Values from experiment

ErNiAl (P-62m, 9 atoms per cell, 296 K, X-ray diffraction) | lab-measured | volume of the conventional unit cell 159.9 Å³, or 17.76 Å³ per atom
La3InN (Pm-3m, 5 atoms per cell, diffraction) | lab-measured | volume of the conventional unit cell 134.8 Å³, or 26.96 Å³ per atom
Tb3SiBr3 (I4132, 56 atoms per cell, 293 K, diffraction) | lab-measured | volume of the conventional unit cell 1508 Å³, or 26.93 Å³ per atom
VCdO3 (Pnma, Z = 4, diffraction) | lab-measured | volume of the conventional unit cell 267.8 Å³, or 13.39 Å³ per atom
ZrSi2 (Cmcm, Z = 4, diffraction) | lab-measured | volume of the conventional unit cell 200.5 Å³, or 16.71 Å³ per atom
KB5H2O9 (P21/c, Z = 4, 100 K, diffraction) | lab-measured | volume of the conventional unit cell 741 Å³, or 10.90 Å³ per atom
Cr3Pt (Pm-3n, 8 atoms per cell, diffraction) | lab-measured | volume of the conventional unit cell 104.2 Å³, or 13.03 Å³ per atom
C10H8CdI2N2 (Cmmm, Z = 2, 293 K, diffraction) | lab-measured | volume of the conventional unit cell 649.5 Å³, or 14.12 Å³ per atom
EuFe4P12 (Im-3, Z = 2, X-ray diffraction) | lab-measured | volume of the conventional unit cell 475.6 Å³, or 13.99 Å³ per atom
HfTe2 (1T, P-3m1, Z = 1) | lab-measured | volume of the conventional unit cell 90.4 Å³, or 30.13 Å³ per atom
PbF2 (Pnma, Z = 4, diffraction) | lab-measured | volume of the conventional unit cell 192.1 Å³, or 16.01 Å³ per atom
ZrPbO3 (Pbam, Z = 8, 100 K, diffraction) | lab-measured | volume of the conventional unit cell 570.9 Å³, or 14.27 Å³ per atom
GaSe (γ, R3m, hexagonal axes, 12 atoms per cell) | lab-measured | volume of the conventional unit cell 290.7 Å³, or 24.23 Å³ per atom
BP (zinc blende, F-43m, 8 atoms per cell, single crystal, 300 K, single-crystal XRD) | lab-measured | volume of the conventional unit cell 93.57 Å³, or 11.70 Å³ per atom
AsH9C2SN4O4 (P-1, Z = 2, 295 K, diffraction) | lab-measured | volume of the conventional unit cell 451.4 Å³, or 10.75 Å³ per atom
CeFeH8C6N6O4 (Cmcm, Z = 4, 173 K, diffraction) | lab-measured | volume of the conventional unit cell 1285 Å³, or 12.36 Å³ per atom
GeP (tetragonal high-pressure phase (distorted NaCl), quenched, I4mm, Z = 2, X-ray precession photographs) | lab-measured | volume of the conventional unit cell 70.1 Å³, or 17.52 Å³ per atom
CaAsH5O6 (Cc, Z = 4, diffraction) | lab-measured | volume of the conventional unit cell 525.5 Å³, or 10.11 Å³ per atom
Ti2Co (Ti2Ni type, Fd-3m, Z = 32, single crystal, single-crystal XRD) | lab-measured | volume of the conventional unit cell 1438 Å³, or 14.98 Å³ per atom
Rb2GeF6 (hexagonal, Rb2MnF6 type, P63mc, 18 atoms per cell) | lab-measured | volume of the conventional unit cell 294.3 Å³, or 16.35 Å³ per atom
K2ZnF4 (K2NiF4 type, I4/mmm, Z = 2) | lab-measured | volume of the conventional unit cell 215.9 Å³, or 15.42 Å³ per atom
VS (P63/mmc, Z = 2, diffraction) | lab-measured | volume of the conventional unit cell 55.89 Å³, or 13.97 Å³ per atom
UIr2Si2 (CaBe2Ge2 type, P4/nmm, Z = 2) | lab-measured | volume of the conventional unit cell 164.1 Å³, or 16.41 Å³ per atom
CsUSeClO5 (P21/c, Z = 4, 296 K, diffraction) | lab-measured | volume of the conventional unit cell 770.5 Å³, or 21.40 Å³ per atom